We ran r2SCAN+rVV10 on La2CuTe4 (space group P21) and found that its average partial charge on lanthanum by Bader partitioning is 1.70 e, its average partial charge on copper by Bader partitioning is 0.13 e and its average partial charge on tellurium by Bader partitioning is -0.88 e. When the cubic lithium bromide (100)/cubic strontium titanate (100) interface is calculated with r2SCAN+rVV10, the W_sep is 0.916 J/m2, the shortest distance across the interface is 2.01 Å and the interface dipole is 3.23 eV. We ran r2SCAN+U on Bi11Co2O20 (space group P1) and found that its volume magnetization μ_0M is 0.022 T. When Ti3Cu4 (space group I4/mmm) (-1.5% uniaxial strain along [110]) is calculated with EAM (force field) (remark: doubtful: it relaxed to a cell whose proportions differ from the given one's by over 8%), the mean atomic volume is 14 Å3/atom. In the lab, unstrained Ti3Cu4 (I4/mmm) shows a volume of 13.86 Å³/atom (diffraction). We ran hybrid DFT (HSE06) on Al4NAs3 (space group Amm2) (remark: without LO-TO splitting) and found that its highest phonon wavenumber at q = 0 (without LO–TO splitting) is 561 1/cm. We ran r2SCAN+rVV10 on K3PuSb2Se6 (space group C2/m) and found that its energy above hull (E_hull) is 15 meV per atom, its E_coh is 3.50 eV atom⁻¹, its volumetric mass density is 5.10 g/cm³ and its ΔH_f (incl. SOC) is -1.127 eV atom⁻¹. We ran r2SCAN on a learned potential's paths on vacancy-mediated O self-diffusion in hexagonal zirconium monoxide (path: the easiest) and found that its diffusion barrier is 3.26 eV. We ran DFT (r2SCAN) on Ho6BiO12 (space group R-3) and found that its heat of formation is -3.3 eV atom⁻¹. When YFeSi (space group P4/nmm) is calculated with DFT (r2SCAN), the mean atomic volume is 18 Å3/atom. We ran r2SCAN+U on Zn2VO4 (space group Imma) and found that its Zn 3d orbital occupancy per atom is 9.9, its normalized first moment of the occupied Zn 3d projected density of states about the VBM is -5.14 eV, its V 3d orbital occupancy per atom is 2.9, its normalized first moment of the occupied V 3d projected density of states about the VBM is -3.32 eV, its O 2p orbital occupancy per atom is 5.2 and its normalized first moment of the occupied O 2p projected density of states about the VBM is -3.69 eV. When SiGeS2Se2 (space group Imma) is calculated with SevenNet-l3i5+D3(BJ) (machine-learned potential) (remark: doubtful: it relaxed to a cell whose proportions differ from the given one's by over 8%), the Hill-averaged shear modulus G_H is 7.38 GPa, the isotropic Young's modulus in the Voigt–Reuss–Hill (VRH) scheme is 19.26 GPa, the maximum zone-centre vibrational frequency of the computational cell is 509.9 1/cm, the SiSSe–GeSSe mixing energy (Cmmm endmembers as reference) is 2.541 meV per atom and the Poisson's ratio (Voigt–Reuss–Hill average) is 0.305. When Hg3VS2F6 (space group C2/m) is calculated with r2SCAN+U+rVV10 shifted to the HSE06 gap, the optical absorption edge at 1 μm⁻¹ (direct transitions only) is 4.51 eV, the theoretical optical absorption onset relative to E_g is 1.45 eV, the optical absorption edge at 10 μm⁻¹ (direct transitions only) is 4.78 eV, the direct-transition absorption coefficient α(589 nm) is 0.00 per μm and the ideal solar cell efficiency for a 0.5 μm thick absorber with direct absorption only is 0.4 %. When kesterite-type CZGS (at 300 kelvin) is calculated with DFT (r2SCAN), the percentage ratio of third-order to harmonic forces under classical thermal sampling is 20, the percent 4-phonon contribution to τ⁻¹ of heat-carrying phonons is 13 and the Wigner coherence term as a percentage of total κ_L is 2. We ran DFT (r2SCAN) on neutral Au(S) in CsAu3S2 (space group P-3m1) (simulation box of 36 atoms) and found that its average outward displacement of the defect's nearest neighbors is -0.241 Å and its largest displacement of a host atom is 0.353 Å. When Cr4AlC2P (space group P-6m2) is calculated with DFT (r2SCAN), the highest spin moment in any atom-centred sphere is 1.65 μ_B and the energy difference E_non-AM − E_AM between the most stable non-altermagnetic and altermagnetic orders is -153 meV per magnetic atom. We ran r2SCAN+rVV10 on ZnBeSe2 (space group P-4m2) and found that its net spin moment is 0.0 μ_B/atom.